When calcite-type iron carbonate is calculated with r2SCAN+rVV10, the volume is 9.5 Å³/atom. When it is measured, the volume is 9.75 Å³/atom (diffraction).

When LiIrS2 (R-3m) is calculated with vdW-DF-cx, the volume is 16.0 Å³/atom.

When Ti4Mn3Ga (Pmmm) is calculated with r²SCAN, the volume is 14.4 Å³/atom.

We ran r²SCAN on Al$_4$Sr$_3$Si$_2$ (C2/m) and found that its volume is 26.1 Å³/atom.

When TaHfCN (P4/mmm) is calculated with r²SCAN, the volume is 11.4 Å³/atom.

When TiW$_4$TaN$_6$ (P$\bar{6}$m2) is calculated with MACE-MPA-0 (machine-learned potential), the volume is 10.0 Å³/atom.

When LiKI$_2$ (Cmcm) is calculated with GGA-PBEsol, the volume is 36.3 Å³/atom.

We ran r²SCAN on Y2Pt3GaSi4 (P-4m2) and found that its volume is 17.2 Å³/atom.